According to PBEsol, diamond (C) has a V/N of 5.6 Å^3/atom. When it is measured, the volume is 5.67 Å³/atom (323 K, diffraction). According to r²SCAN, TiCuAl<sub>2</sub> in P4/mmm has an electronic DOS in a window of about ±0.2 eV centered on the Fermi energy of 0.434 states/eV per atom, an average v<sub>F</sub> of 4.869 10⁵ m/s, a Voigt–Reuss–Hill shear modulus of 84.08 GPa, a polycrystalline Young's modulus (Hill) of 206.7 GPa, an elastic stiffness coefficient c<sub>11</sub> of 217.7 GPa and an elastic stiffness coefficient c<sub>12</sub> of 80.94 GPa. At the r²SCAN+rVV10 level, ThSbTe in I4/mmm shows a magnetic moment of 0.00 μB per atom. At the r²SCAN+rVV10 level, Rb<sub>3</sub>BN<sub>2</sub> in C2/c shows a magnetic moment of 0.00 μB per atom. According to r²SCAN, a (0001)-oriented surface of SrLa<sub>4</sub>Ti<sub>4</sub>O<sub>15</sub> in P321 has a surface energy of 0.82 J m⁻². According to PBE, Ba<sub>3</sub>Sb<sub>2</sub> in P-3m1 has a magnetic moment of 0.00 μB per atom. According to r²SCAN, HfAuGa in F-43m has a formation energy from the elements of -0.58 eV/atom. According to r²SCAN+rVV10, LiFeS2 in Pna21 has a density of 2.69 g/cc and an atomisation energy per atom of 4.11 eV/atom. At the HSE06 level, Cs2PoSeS in Imm2 shows a calculated direct gap E<sub>g</sub>^dir of 1.26 eV and a calculated fundamental gap including spin–orbit effects of 1.53 eV. At the r²SCAN level, NiAs-type PtSb in P6<sub>3</sub>/mmc shows a density of 12.59 g/cc, a ΔE vs. competing phases of 12 meV per atom, an atomisation energy per atom of 4.54 eV/atom and a DOS at the Fermi level of 0.45 per eV per atom. According to PBEsol, from the Fermi surface, Rh<sub>3</sub>InPb<sub>2</sub> in P-6m2 has an average unscreened plasma frequency of 4.24 eV. According to isotropic Eliashberg theory in PBEsol, K<sub>2</sub>In<sub>7</sub> in P-3m1 has an isotropic Migdal–Eliashberg critical temperature of 2.6 K. According to PBE+D3(BJ), a two-dimensional structure of ordered WSe<sub>1.5</sub>S<sub>0.5</sub> in Cm (1L nanosheet) has a cleavage energy of 0.58 J m⁻². According to r²SCAN, RbReO<sub>4</sub> in I4<sub>1</sub>/a has a density of 4.95 g/cc and an atomisation energy per atom of 5.33 eV/atom. Measurements on RbReO4 (I41/a) find a density of 4.99 g/cm³ (H0_4). According to r²SCAN, CaZn<sub>2</sub>As<sub>2</sub> in P-3m1 has a bulk modulus of 65 GPa. At the HSE06, of the electrons alone, at long wavelengths level, zincospiroffite (Zn<sub>2</sub>Te<sub>3</sub>O<sub>8</sub>) shows a double refraction of 0.235 and a RI of 1.925. At the PBE level, a (110)-oriented surface of zinc-blende CdSe in F-43m (11.0 Å thick film) shows a surface ionization potential of 5.67 eV. Measurements on CdSe (phase not stated) find a surface ionisation energy of 6.62 eV (single crystal, (110) face, 1x1 surface). At the PBE level, Zn2SiS4 in Pmn21 shows a density of 3.19 g/cc, a ΔE vs. competing phases of 29 meV per atom and an atomisation energy per atom of 3.45 eV/atom. According to HSE06 without dispersion (on r²SCAN+rVV10's structures), α-ZrNI (scheme: MBD-FI, parts: layers) has an E<sub>exf</sub> (HSE06, no dispersion) of -1.4 meV/Å^2. At the HSE06 level, a two-dimensional structure of Mg<sub>2</sub>SiSe<sub>6</sub>S (+0.75% in-plane biaxial strain) (remark: doubtful: the cells may differ in a second way, such as a distortion that only some of them made, so their differences needn't come from the stated change) shows a calculated minimum vertical band gap of 1.934 eV. According to HSE06, YNbN<sub>2</sub> in P6<sub>3</sub>/mmc has a calculated band gap E<sub>g</sub> of 0.34 eV. At the r²SCAN level, ScGaSeS<sub>2</sub> in Pmn2<sub>1</sub> shows a magnetic moment of 0.00 μB per atom. According to r²SCAN, NaTaSe2 in P-6m2 has a ΔE vs. competing phases of 14 meV per atom. According to PBE, CaS<sub>2</sub>O<sub>7</sub> in P2<sub>1</sub> has a V/N of 17.7 Å^3/atom. At the PBEsol+DMFT at 600 K with a fixed double counting level, La<sub>2</sub>Co<sub>3</sub> in Cmce (double counting: fixed, kelvin: 600) shows a percentage of magnetic-ion-derived states at the poorer edge of the DMFT gap E<sub>g</sub>, reported as 0 if E<sub>g</sub> is zero or set by a wide band of 0.0 %. According to PBEsol+DMFT at 600 K with a fixed double counting, paramagnetic, MnCoP in F-43m (double counting: fixed, kelvin: 600) has a DMFT spectral gap in the paramagnetic state of 0.0 eV, a largest dynamically screened local magnetic moment along a single axis in the paramagnetic phase (DMFT) of 3.0 μ_B and a maximum DMFT instantaneous local moment √⟨m_z²⟩ of 3.33 μ_B. At the r²SCAN level, K<sub>2</sub>PtC<sub>2</sub> in P-3m1 shows a magnetic moment of 0.00 μB per atom. According to PBEsol, NbN in P6<sub>3</sub>mc (remark: without LO-TO splitting) has an ω<sub>max</sub>(Γ) of 643 cm⁻¹. According to PBEsol, CsPbClF2 in Amm2 has a density of 5.23 g/cc. According to PET-OMAD-S+D3(BJ) (machine-learned potential), ScY<sub>2</sub>GaN<sub>4</sub> in R-3m has a lowest q = 0 optical phonon frequency ν<sub>opt</sub> (minus sign if imaginary) of 84.69 cm⁻¹. According to SevenNet-l3i5+D3(BJ) (machine-learned potential), a two-dimensional structure of MoSeTe (two stacked monolayers, same orientation, selenium over hollow sites) has an interlayer binding energy E<sub>b</sub> of the two sheets of 0.585 J m⁻². According to r²SCAN, Rb<sub>2</sub>Hg<sub>2</sub>MnS<sub>4</sub> in C2/c has a density of 5.15 g/cc, a ΔE vs. competing phases of 9 meV per atom and an atomisation energy per atom of 2.84 eV/atom.